r2SCAN predicts that a complex of an As atom occupying a Si lattice site and a Si vacancy in alpha-quartz silicon(IV) oxide (remark: As_Si–v_Si(-1) has rearranged away from the named sites; the host may rearrange around As_Si–v_Si(-1); As_Si–v_Si(-3) may not be converged) has a (1-/3-) thermodynamic transition level above the valence band edge of 4.18 eV.
In experiments on FeO (Fm-3m), the ordered moment is 4.03 μB (for Fe, for the composition Fe₀.₉₉O, at 8 K, by neutron diffraction, on a powder). r2SCAN+SOC gives iron monoxide (I4/mmm) (constrained to the FeN lattice) a N(E) within ~0.4 eV of E_F of 1.097 states/eV per atom, a largest on-site spin moment of 3.551 Bohr magnetons and a largest magnitude of the atomic orbital moment μ_L of 0.073 Bohr magnetons.